Calculated properties

Task: estimate the PET-OMAD-S (machine-learned potential) result for SnGeSe2 [P4/mmm].
Answer: atomic volume 23.9 A^3/atom

Task: estimate the r2SCAN+rVV10 result for Ba2PtAuN [P4/mmm].
Answer: atomic volume 24.9 A^3/atom

Task: estimate the DFT-r2SCAN result for CsKRbBiF6 [R3].
Answer: atomic volume 21.5 A^3/atom

Task: estimate the r2SCAN+U result for Ca6Co3FeO12 [C2].
Answer: atomic volume 11.2 A^3/atom

Task: estimate the DFT-r2SCAN result for Ti4HfC4 [I4/m].
Answer: atomic volume 11.8 A^3/atom

Task: estimate the PET-OMat-S (machine-learned potential) result for D1a MoNi4 (-0.75% strain applied along the [110] axis).
Answer: atomic volume 11.6 A^3/atom
When unstrained MoNi4 (I4/m) is measured, the volume is 11.66 Å³/atom (diffraction).

Q: What does DFT-HSE06 give for SnC [P42/mnm]?
A: The atomic volume is 16.7 A^3/atom.

Q: What does DFT-PBEsol give for Rb2CP2 [C2/m]?
A: The atomic volume is 31.6 A^3/atom.

Q: What does DFT (LDA) give for MgZrIrAl [F-43m]?
A: The atomic volume is 16.0 A^3/atom.

Task: estimate the r2SCAN+SOC result for ZrTi2AlB [P4/mmm].
Answer: atomic volume 16.9 A^3/atom

Q: What does DFT-r2SCAN give for ScIn3GaN5 [Imm2]?
A: The atomic volume is 14.5 A^3/atom.

Q: What does r2SCAN+rVV10 give for GeSbAsSe5 [Pnma]?
A: The atomic volume is 26.5 A^3/atom.